AlZnPdRh(110) slab in P4mm, No. 99, d_slab = 4.3 Å by BEEF-vdW -> density of states within about 0.2 eV of the Fermi energy 0.387 states/eV per atom
CdAlB4 in Immm by MVS -> density of states within about 0.2 eV of the Fermi energy 0.133 states/eV per atom
SrCu3Si2 in P63/mmc, (10-10) surface, 7.0 Å film by optPBE-vdW -> density of states within about 0.2 eV of the Fermi energy 0.466 states/eV per atom
rock-salt HfC in Fm-3m, +1.5% uniaxial strain along [110] by OFR2 -> density of states within about 0.2 eV of the Fermi energy 0.136 states/eV per atom, free-carrier plasma energy averaged over all directions 3.600 eV, direction-averaged ρλ 26.83 10⁻¹⁶ Ω m², energy difference ΔE with respect to the unstrained lattice 3.523 meV/atom, σ_uniaxial (tensile > 0) 6.578 GPa
GaRuMg in Pmmm, No. 47 by PBEsol -> density of states within about 0.2 eV of the Fermi energy 0.609 states/eV per atom, avg. Fermi velocity v_F 4.422 10⁵ m/s
AuIn4Sb5 in R-3m, No. 166, at the lattice parameters of In4GaSb5 by HSE06 (remark: doubtful) -> density of states within about 0.2 eV of the Fermi energy 0.443 states/eV per atom
orthorhombic Mo2C(110) slab, d_slab = 7.4 Å by HSE06 -> density of states within about 0.2 eV of the Fermi energy 0.501 states/eV per atom
LaBa3 in Pmm2, No. 25 by r²SCAN -> density of states within about 0.2 eV of the Fermi energy 1.730 states/eV per atom
WPt2S4Se2 in P3m1 by LDA -> density of states within about 0.2 eV of the Fermi energy 0.131 states/eV per atom
PdIrTi4 in P4/mmm, No. 123 by HSE06 -> density of states within about 0.2 eV of the Fermi energy 0.381 states/eV per atom
SnNb5 in Cmmm, No. 65 by LDA -> density of states within about 0.2 eV of the Fermi energy 0.894 states/eV per atom
Co3W in P4/mmm, No. 123 by PBEsol (remark: doubtful) -> density of states within about 0.2 eV of the Fermi energy 0.991 states/eV per atom
PtBiTe in Pmn21 by LDA -> density of states within about 0.2 eV of the Fermi energy 0.522 states/eV per atom
GaPdLa2(110) slab in P4/mmm, No. 123, d_slab = 10.3 Å by r2SCAN+SOC (remark: doubtful) -> density of states within about 0.2 eV of the Fermi energy 0.701 states/eV per atom
Ru2Ni in I4/mmm by HSE03+SOC -> density of states within about 0.2 eV of the Fermi energy 0.956 states/eV per atom, avg. Fermi velocity v_F 4.415 10⁵ m/s
W2Si in I4/mcm by PBEsol -> density of states within about 0.2 eV of the Fermi energy 0.591 states/eV per atom
Ti2HfO in Cmmm, No. 65 by OFR2 -> density of states within about 0.2 eV of the Fermi energy 0.489 states/eV per atom, avg. Fermi velocity v_F 3.455 10⁵ m/s
Ni2ZnSb in Fm-3m by SCAN -> density of states within about 0.2 eV of the Fermi energy 0.344 states/eV per atom, avg. Fermi velocity v_F 7.286 10⁵ m/s
PtCoLaSi2 in P4/nmm, No. 129, at the lattice parameters of LaIrPtSi2 by HSE03 -> density of states within about 0.2 eV of the Fermi energy 0.437 states/eV per atom, DOS spin polarization near E_F -3.43 %, largest local spin magnetic moment μ_spin 1.111 μ_B
Al5Ti4Pt in P4/m, No. 83, +2.4% axial strain along [001] at fixed cross-section by vdW-DF-C09 -> density of states within about 0.2 eV of the Fermi energy 0.614 states/eV per atom
InTi2N in R-3m, No. 166 by HSE03 -> density of states within about 0.2 eV of the Fermi energy 0.446 states/eV per atom, avg. Fermi velocity v_F 3.080 10⁵ m/s
AlZnAgSc in F-43m, No. 216 by OFR2 (remark: doubtful: the average over energy may be far from the value at the Fermi level itself, and can even change the other way) -> density of states within about 0.2 eV of the Fermi energy 0.293 states/eV per atom
SnY2C in P6_3/mmc, No. 194 by MS0 -> density of states within about 0.2 eV of the Fermi energy 0.297 states/eV per atom
ZnNi6Zr in P-6m2, No. 187, at the lattice parameters of TiNi6Zn by r²SCAN -> density of states within about 0.2 eV of the Fermi energy 1.065 states/eV per atom
MgSn4S5 in R-3m, No. 166 by r²SCAN -> density of states within about 0.2 eV of the Fermi energy 0.028 states/eV per atom
Al by LDA -> density of states within about 0.2 eV of the Fermi energy 0.407 states/eV per atom, avg. Fermi velocity v_F 14.32 10⁵ m/s, polycrystalline shear modulus in the Voigt-Reuss-Hill approximation 31.99 GPa, Young's modulus E in the Hill approximation 85.14 GPa, ν (Hill average) 0.331, polycrystalline P-wave velocity 6.639 km s⁻¹ [experiment: shear modulus 25 GPa, Young's modulus 70 GPa (bulk), Poisson's ratio 0.33 (cast), longitudinal speed of sound 6.42 km/s (polycrystal, 295 K)]
AlHf4C2Se in P-6m2, No. 187 by PBEsol -> density of states within about 0.2 eV of the Fermi energy 0.195 states/eV per atom
Co2MoTa in Cmmm, No. 65 by AM05 -> density of states within about 0.2 eV of the Fermi energy 0.970 states/eV per atom, avg. Fermi velocity v_F 3.904 10⁵ m/s, free-carrier plasma energy averaged over all directions 6.224 eV, direction-averaged ρλ 6.141 10⁻¹⁶ Ω m²
ZrInSn2 in P4/mmm by r2SCAN-L -> density of states within about 0.2 eV of the Fermi energy 0.569 states/eV per atom, avg. Fermi velocity v_F 5.098 10⁵ m/s
V3NbTa in Cm, No. 8, at 9 GPa by r²SCAN -> density of states within about 0.2 eV of the Fermi energy 1.405 states/eV per atom
Ga3Al2N4P in R3m, +1% biaxial strain in the (10-10) plane, other dimensions held by HSE12 -> density of states within about 0.2 eV of the Fermi energy 0.031 states/eV per atom, energy difference ΔE with respect to the unstrained lattice 3.196 meV/atom, mean biaxial stress (tension positive) 4.075 GPa
CaRhNiGe2 in I-4m2 by r²SCAN -> density of states within about 0.2 eV of the Fermi energy 0.593 states/eV per atom